DFT results

At the r²SCAN+rVV10 level, monoclinic Li2VO2N (C2/c) shows a ρ of 2.75 g/cc, an energy above the lowest-energy combination of other phases of 93 meV/atom and a cohesive energy (E_coh) of 5.09 eV/atom. At the DFT (r2SCAN) level, tetragonal KCuMnS2 (I-4m2) shows a largest local moment of 3.95 Bohr magnetons, a magnetisation μ0M of 0.00 T and an energy by which FM order is favored over the best competing order of -163 meV per magnetic atom. According to DFT (r2SCAN), rhombohedral Li2Al5H (R-3m) has an atomic volume of 14 Å³/atom. According to phonons at Γ and the response to a field (r²SCAN), trigonal KSnGeH (P3m1) (temperature: 300, bands: hse06, carriers: electrons, doping: 19) has a relative permittivity εr (static, AMSET input) of 11.9 and a ħω_po of 23 meV. At the revPBE level, cubic SrTiO3 shows a hole eff. mass (directional harmonic avg.) of 1.201 m_0. At the DFT (r2SCAN) level, monoclinic Fe5CoP2 (C2) shows a largest local moment of 2.79 Bohr magnetons, a magnetisation μ0M of 1.66 T, an abs(P(EF)) of 47 % and an energy by which FM order is favored over the best competing order of 30 meV per magnetic atom. At the DFT (LDA) level, HfNiSi (F-43m) shows an atomic volume of 15 Å³/atom. According to DFT (r2SCAN), AgTaS2 (P-6m2) has an atomic volume of 19 Å³/atom. According to hybrid DFT (HSE06), wurtzite Si0.5Ge0.5 (P63mc) has a calculated bandgap energy of 1.0 eV. Experiment gives Si0.5Ge0.5 (alloy, amorphous) an optical gap of 1.43 eV (film, hydrogenated a-Si,Ge:H, about 50 at.% Ge, magnetron sputtered, Tauc plot). According to hybrid DFT (HSE06), tetragonal BaBiO2I (P4/mmm) has a calculated bandgap energy of 2.0 eV. At the DFT (PBEsol) level, RbLiTiO3 (Cmcm) shows a formation energy of -2.6 eV/atom. According to hybrid DFT (HSE06), 2H-WSeS has a calculated bandgap energy of 1.4 eV. When WSeS (P3m1) is measured, the optical gap is 1.9 eV (film, 1 layer, 0 K, photoluminescence). According to hybrid DFT (HSE06), triclinic NaErP2S6 (P-1) (remark: 4f levels left out) has a calculated Eg (direct) of 3.61 eV. At the rev-vdW-DF2 level, tetragonal K2Mg2BiSb (P4/nmm) shows a formation energy of -0.6 eV/atom. At the r²SCAN+rVV10 level, Mn2FeCl7 (P1) shows an energy above the lowest-energy combination of other phases of 20 meV/atom. According to r²SCAN+U, orthorhombic NaMoSbO6 (Ima2) has a net magnetic moment μ of 0.0 μB/atom.